Eliashberg theory (on r²SCAN's linear response, with PBEsol's spin-orbit correction) predicts that A15 W has a γ (r2SCAN, with SOC correction if any) of 0.84 mJ/(mol K²), an anisotropic Eliashberg Tc (r2SCAN, with any spin-orbit correction) of 0.0 K, a r2SCAN e-ph coupling parameter λ (incl. SOC correction, if any) of 0.25, a r2SCAN-based isotropic Migdal–Eliashberg critical temperature corrected for spin-orbit interaction where applicable of 0.0 K, a product λ⟨ω²⟩ of EPC constant and mean square phonon frequency of 93.9 meV² and a logarithmic average phonon frequency ω_log in r2SCAN, including any spin-orbit correction of 18.0 meV. Measurements on W (bcc, Im-3m) find a Sommerfeld coefficient of 0.9 mJ/(mol K²).
r²SCAN with the coupling to phonons gives Ti2AlC MAX phase in P63/mmc a γ (r2SCAN, with SOC correction if any) of 3.30 mJ/(mol K²). In the lab, it shows a Sommerfeld coefficient of 4.6 mJ/(mol K²) (MAX phase, low-temperature heat capacity).
r²SCAN with the coupling to phonons gives hcp Ru a γ (r2SCAN, with SOC correction if any) of 2.67 mJ/(mol K²). In experiments on it, the Sommerfeld coefficient is 2.8 mJ/(mol K²) (A3).
r²SCAN with the coupling to phonons gives rock-salt ScS in Fm-3m, No. 225 (spin-orbit: if heavy) a γ (r2SCAN, with SOC correction if any) of 4.51 mJ/(mol K²). As measured, it has a Sommerfeld coefficient of 5.16 mJ/(mol K²) (below 9 K, from the specific heat, on a polycrystal).
Eliashberg theory (on r²SCAN's linear response, with PBEsol's spin-orbit correction) predicts that SrSn4 in Cmcm, No. 63 has a γ (r2SCAN, with SOC correction if any) of 13.24 mJ/(mol K²), an anisotropic Eliashberg Tc (r2SCAN, with any spin-orbit correction) of 6.3 K, a dimensionless e-ph coupling constant of 1.13, a r2SCAN-based isotropic Migdal–Eliashberg critical temperature corrected for spin-orbit interaction where applicable of 6.1 K, a r2SCAN pairing gap variation over the Fermi surface, with spin-orbit correction if any of 21 % and a defect-free London length λL calculated with r2SCAN, including the spin-orbit correction if any of 58 nm. In experiments on it, the Sommerfeld coefficient is 9.7 mJ/(mol K²) (roughly, from the low-temperature heat capacity, on a single crystal).
Eliashberg theory (on r²SCAN's linear response, with PBEsol's spin-orbit correction) gives 1T-PdTe2 a γ (r2SCAN, with SOC correction if any) of 5.47 mJ/(mol K²), an anisotropic Eliashberg Tc (r2SCAN, with any spin-orbit correction) of 1.5 K, a dimensionless e-ph coupling constant of 0.56, an isotropic Eliashberg Tc of 1.3 K, a r2SCAN pairing gap variation over the Fermi surface, with spin-orbit correction if any of 61 % and a defect-free London length λL calculated with r2SCAN, including the spin-orbit correction if any of 50 nm. Experiment gives it a Sommerfeld coefficient of 6 mJ/(mol K²) (from 0.4 to 3 K, from the normal state's heat capacity, on a single crystal), an electron–phonon coupling constant of 0.59 (polycrystal, by McMillan's formula, McMillan formula with mu* = 0.13) and a superconducting temperature of 1.69 K (C6).
r²SCAN with the coupling to phonons predicts that C15 LaRh2 has a γ (r2SCAN, with SOC correction if any) of 3.93 mJ/(mol K²). Experiment gives it a Sommerfeld coefficient of 6.39 mJ/(mol K²).
Eliashberg theory (on r²SCAN's linear response, with PBEsol's spin-orbit correction) gives SrBi3 in Pm-3m a γ (r2SCAN, with SOC correction if any) of 14.14 mJ/(mol K²), an anisotropic Eliashberg Tc (r2SCAN, with any spin-orbit correction) of 6.6 K, a dimensionless e-ph coupling constant of 1.86, an isotropic Eliashberg Tc of 6.5 K, a r2SCAN pairing gap variation over the Fermi surface, with spin-orbit correction if any of 18 % and a defect-free London length λL calculated with r2SCAN, including the spin-orbit correction if any of 65 nm. In the lab, SrBi3 (Pm-3m) shows a Sommerfeld coefficient of 10.24 mJ/(mol K²) (from the heat capacity, on a single crystal) and a superconducting temperature of 5.62 K (L1_2).
r²SCAN with the coupling to phonons gives CaGe3 in I4/mmm, No. 139 a γ (r2SCAN, with SOC correction if any) of 6.49 mJ/(mol K²). Experimentally, CaGe3 (I4/mmm) has a Sommerfeld coefficient of 6.32 mJ/(mol K²) (from the heat capacity).